Boltzmann equation in r²SCAN, with Ca's mass set to 87.6 predicts that Ca4Al6O12S (I-43m) (temperature: 300, mass of: Ca, mass: 87.6) has an average frequency-normalised phonon broadening at 300 K from Boltzmann transport in r2SCAN with a modified mass for one element of 1.87 %.
r²SCAN+rVV10 predicts that a rhombohedral MgAl2Se4 (0001)/fluorite-type UN2 (111) junction has a work of separation of 0.514 J/m^2, a shortest interatomic distance across the interface of 3.31 Å and a potential step due to the interface dipole of -0.838 eV.
DFT (PBEsol) predicts that Ti6NbAlC4 (P-6m2, no. 187) has a density of states within about 0.4 eV of the Fermi energy of 0.464 states/eV per atom, a polycrystalline shear modulus in the Voigt-Reuss-Hill approximation of 77.42 GPa, a Young's modulus (Voigt–Reuss–Hill average) of 202.2 GPa, an elastic tensor component C11 of 343.4 GPa, an elastic tensor component C12 of 134.7 GPa and an elastic tensor component C13 of 77.72 GPa.
r2SCAN meta-GGA predicts that Y12Co5Sb (Immm, no. 71) has a shear elastic modulus of 31.3 GPa, a tensile modulus of 79.4 GPa, a lateral contraction ratio ν of 0.27, a calculated density of 5.50 g/cc, a bulk modulus (K) of 56.5 GPa and a universal elastic anisotropy (A_U) of 0.05.
r2SCAN meta-GGA gives Nb12VO12 (Im-3m) (remark: the magnetic order is undecided) a highest magnetic moment on any atom of 0.35 μB, a μ_0M_s of 0.00 T, an absolute spin polarisation at the Fermi level of 3 % and a ferromagnetic stabilization energy relative to the lowest competing magnetic order of 0.0 meV per magnetic atom.
r2SCAN meta-GGA predicts that VRhIr (Cmcm) has an elastic stiffness constant C11 of 427 GPa, an elastic stiffness constant C12 of 213 GPa, an elastic stiffness constant C13 of 262 GPa, an elastic stiffness constant C22 of 448 GPa, an elastic stiffness constant C23 of 215 GPa and an elastic stiffness constant C33 of 398 GPa.
r²SCAN+rVV10 predicts that the (10-10) facet of Ba3ScSbTeS3 (P-3, no. 147) has a surface ionization potential (IP) of 2.9 eV.
r2SCAN meta-GGA predicts that LaNbPt2Sn2 (Pmn2_1, no. 31) has an average net Bader charge per La atom of 1.53 e, an average net Bader charge per Nb atom of 1.45 e, an average net Bader charge per Pt atom of -1.62 e and an average net Bader charge per Sn atom of 0.13 e.
HSE06 hybrid DFT predicts that FeHf5Te3 (Pnma, no. 62) has a computed band gap E_g of 0.0 eV.
r2SCAN meta-GGA predicts that Fe2CoPt (P4/mmm, no. 123) has a fractional change in magnetic moment per fractional change in volume of 0.41 and a bulk modulus (K) of 205 GPa.
r²SCAN+rVV10 gives In2Ta3Cl9 (C2/m, no. 12) an occupied Cl 3p band centre relative to the VBM of -4.85 eV.
HSEsol gives GePbSi2C3Sn (Cm) a mixing enthalpy with respect to Cm GeSi3C3Sn and Cm GePb3C3Sn of 60.93 meV/atom.
AFQMC on cohesion (with the RPA's size correction) gives Li4ScF7 (F-43m, no. 216) an AFQMC atomization energy per atom of 4.94 eV/atom and a proportion of the cohesion energy arising from correlation effects of 24 %.
RPA+ on r²SCAN's orbitals gives Na(i) diffusion in zinc-blende BAs (q=+1) (remark: this method missed its lab check) a barrier to long-range migration in 3D of 1.99 eV.
r²SCAN+rVV10 predicts that AgTa4S8 (Pm) has a g(E_F) of 0.37 per eV per atom.
r2SCAN meta-GGA predicts that BaAu4Ge3 (P4/mmm, no. 123) has a g(E_F) of 0.41 per eV per atom.
r2SCAN meta-GGA gives CaY2O4 (Cmcm, no. 63) a dimensionless Fröhlich coupling strength for electrons of 3.34, an electron polaron binding energy of 201 meV, a conduction-band polaron mass of 1.8 mₑ, a Fröhlich electron-phonon coupling parameter for holes of 5.66 and a mean polar LO phonon energy of 58 meV.
HSE06+D3(BJ) predicts that HfZr2S3Se3 (Cm, no. 8) (+1.6% biaxial strain in the (001) plane) has a computed smallest direct gap of 1.659 eV.
r²SCAN with HSE06 band edges gives a Se monovacancy (VSe) in RhPSe (P2_13, no. 198) (remark: further charges may be stable) a (2+/1+) defect level above the top of the valence band of 0.58 eV, a (2+/1+) defect level below the bottom of the conduction band of 1.27 eV, a (1+/0) defect level above the top of the valence band of 0.75 eV, a (1+/0) defect level below the bottom of the conduction band of 1.10 eV, a (0/1-) defect level above the top of the valence band of 1.49 eV and a (0/1-) defect level below the bottom of the conduction band of 0.36 eV.
r²SCAN+rVV10 gives Ca5Sb3Br (P6_3/mcm, no. 193) a mean Bader basin volume V_Bader of Ca of 15.1 Å3, a mean Bader basin volume V_Bader of Sb of 50.3 Å3 and a mean Bader basin volume V_Bader of Br of 30.3 Å3.
r²SCAN + spin-orbit coupling gives BaMgSi (P4/nmm, no. 129) (remark: The undoped crystal's own electrons and holes change the coefficient by 10 μV/K or more up to 10²⁰ per cm³ at 300 K, up to 10²⁰ at 600 K and up to 10²¹ at 900 K, and the second set's often at heavier doping and lower temperature too. Those values hang on the overlap, and on giving electrons and holes the same relaxation time. r2SCAN can close a real gap. HSE06 gives these bands no gap) an intrinsic Seebeck coefficient at 300 K with DOS scattering of 1 μV/K, an intrinsic Seebeck coefficient at 600 K with DOS scattering of 0 μV/K and an intrinsic Seebeck coefficient at 900 K with DOS scattering of -5 μV/K.
r²SCAN+rVV10 with HSE06 band edges predicts that interstitial S (S(i)) in Cd5TeS4 (I-4m2, no. 119) has a number of unpaired electrons per defect of charge +2 of 0.00, a number of unpaired electrons per defect of charge +1 of 1 and a number of unpaired electrons per defect of charge 0 of 0.00.
r²SCAN+rVV10 gives amorphous As24Ge7Sn15Te54 (remark: a learned potential made the glass) a mass density (ρ) of 5.642 g/cc, a tensile modulus of 24.531 GPa, a mean number of nearest neighbours of 2.743, an average distance between bonded atoms of 2.770 Å and a formation energy of 0.012 eV/atom.
r2SCAN meta-GGA predicts that La2MgO4 (I4/mmm, no. 139) has an elastic stiffness constant C11 of 270 GPa, an elastic stiffness constant C12 of 54.6 GPa, an elastic stiffness constant C13 of 103 GPa, an elastic stiffness constant C33 of 286 GPa, an elastic stiffness constant C44 of 84.5 GPa and an elastic stiffness constant C66 of 78.5 GPa.
r²SCAN+rVV10 predicts that amorphous Ge50Sn15S35 (remark: a learned potential made the glass) has a c_v (harmonic, 100 K) of 0.236 kJ/(kg K), a c_v (harmonic, 150 K) of 0.296 kJ/(kg K), a c_v (harmonic, 200 K) of 0.327 kJ/(kg K), a c_v (harmonic, 250 K) of 0.345 kJ/(kg K), a c_v (harmonic, 300 K) of 0.355 kJ/(kg K) and a c_v (harmonic, 400 K) of 0.366 kJ/(kg K).
r²SCAN+D3(BJ) gives P4S9 (P2_1/c, no. 14) (-1% uniaxial strain along [100]) an average volume per atom of 25 Å³ per atom. Experimentally, unstrained P4S9 (P21/c) has a volume of 25.03 Å³/atom (diffraction).
r²SCAN+rVV10 predicts that Mg5Pd5Sb (R3m, no. 160) has a shear elastic modulus of 30 GPa and a tensile modulus of 80 GPa.
r²SCAN+rVV10 gives KAlSnS4 (I-4, no. 82) an energy above the convex hull of 71 meV/atom, an atomisation energy per atom of 3.95 eV/atom, a calculated density of 2.71 g/cc and a SOC-corrected formation energy of -1.027 eV/atom.
r²SCAN+rVV10 predicts that Rb2CuAuBr6 (I4/mmm, no. 139) has a Cu quadrupolar coupling constant C_Q (absolute value) of 25.5 MHz and a position of the highest-frequency peak in the copper NQR spectrum of 12.7 MHz.
r2SCAN meta-GGA predicts that Ca2Ag7AuP4 (Pm, no. 6) (+2.4% biaxial strain in the (001) plane, other dimensions held) has a ⟨d_NN⟩ of 2.619 Å, a shortest P–neighbor distance in the first coordination shell of 2.453 Å and a maximum first-shell P–neighbour separation r_max of 2.734 Å.
r2SCAN meta-GGA gives SrRhPdSn2 (P4/nmm, no. 129) an average volume per atom of 23 Å³ per atom.
r²SCAN+U+rVV10 predicts that KCo(C2H8N2)(CO3)2·H2O (P2/c) has a sliding energy barrier of 20.88 meV/Å^2 and a barrier height for layer gliding (at the higher-barrier gap where there are two) of 20.88 meV/Å^2.